- Hf in P6/mmm: DFT-r2SCAN bulk modulus 112 GPa [measured: Hf (P63/mmc): bulk modulus 109 GPa]
- Ge₅Te₆ in R-3m: DFT-r2SCAN bulk modulus 32 GPa
- Mg₃Mn₂O₅ in R-3m: r2SCAN+U bulk modulus 163 GPa
- Ca₂Ge₄Pt₃Sc in P-4m2: DFT-r2SCAN bulk modulus 104 GPa
- Sr3PdPt6B2 in R-3m: DFT-r2SCAN bulk modulus 132 GPa
- Ca4MnF10 in R-3m: r2SCAN+U bulk modulus 94 GPa
- HNi₆ in P-3m1: DFT-r2SCAN bulk modulus 205 GPa
- ordered MgSn₀.₅Ge₀.₅O₃ in R3: DFT-PBEsol bulk modulus 162 GPa